formula & symmetry & system & functional & remark & volume per atom [Å³/atom] & expt. \\
\hline
Y0.25La0.75VO4 & #141 & random solid solution & r²SCAN & - & 14.7 & - \\
CaPdSn2 & P21/m & - & r²SCAN & - & 24.7 & - \\
In2Ga3N2As3 & #44 & - & HSEsol & - & 19.0 & - \\
ZrNbTe3 & C2/m & - & r2SCAN+rVV10 & - & 24.9 & - \\
ZnIn2SnO6 & #73 & - & r²SCAN & - & 12.4 & - \\
MgScPt & #63 & - & r2SCAN+SOC & - & 18.6 & - \\
MgPtAl & Pnma & - & r²SCAN & - & 16.8 & - \\
WOI2 & #6 & - & r2SCAN+rVV10 & - & 28.3 & - \\
Mg4NiRhCo2Sb4 & I222 & - & PET-OMat-S (machine-learned potential) & - & 18.9 & - \\
Ba4ZrV3O12 & #5 & - & r2SCAN+U & - & 13.8 & - \\
SrO & P63/mmc & - & vdW-DF2 & - & 21.7 & SrO (Fm-3m): volume 17.19 Å³/atom (298 K, diffraction) \\
Ca4Bi2N & I4/mmm & - & r2SCAN+rVV10 & - & 26.6 & - \\
Sc2W2BC2 & #1 & - & HSE06 & - & 13.3 & - \\
MnV3S8 & P63mc & - & r²SCAN & - & 18.2 & - \\
ScPt3Ga3 & #148 & - & PBEsol & - & 16.3 & - \\
LuMnRuSi2 & #119 & - & PET-OMat-S (machine-learned potential) & - & 15.9 & - \\
Ni6Co8AlRu & #139 & - & PBEsol & - & 10.7 & - \\
Cs2Sn(IO3)6 & #148 & - & r²SCAN & - & 17.5 & - \\
Eu3SbBr3 & #221 & - & r2SCAN+rVV10 & - & 35.0 & - \\
Ba6PdAs2N & #14 & - & r2SCAN+rVV10 & - & 34.4 & - \\
Ti2TaNbRu2Al10 & #139 & - & PET-OMAD-S (machine-learned potential) & - & 15.1 & - \\
ScCu2As2 & P-3m1 & - & r²SCAN & - & 17.1 & - \\
NaS & Cmce & - & PET-OMAD-S (machine-learned potential) & doubtful: it relaxed to a cell whose proportions differ from the given one's by over 8% & 22.1 & NaS (R-3m): volume 26.23 Å³/atom (diffraction) \\
Fe2Ni12GaGe & #139 & - & PBEsol & - & 10.8 & - \\
InAsO4 & I-4 & - & PBEsol & - & 18.9 & - \\
K2Co2F7 & #40 & - & r2SCAN+U & - & 14.1 & - \\
Sn7Se5Te2 & #166 & - & PBEsol & - & 27.5 & - \\
ordered NbMo2.5W2.5 & #13 & under biaxial strain of +1% in the (001) plane & HSE06 & - & 16.1 & - \\
MgIn2Se4 & #121 & under biaxial strain of -0.8% in the (110) plane & HSE06 & - & 28.5 & - \\
m-ZrO2 & - & - & MACE-MPA-0+D3(BJ) (machine-learned potential) & - & 12.1 & volume 11.74 Å³/atom (diffraction) \\
LaHCl2 & R3m & - & BLYP+D3 & - & 22.6 & - \\
Pb4Te2SSe & #8 & - & PBEsol & - & 36.6 & - \\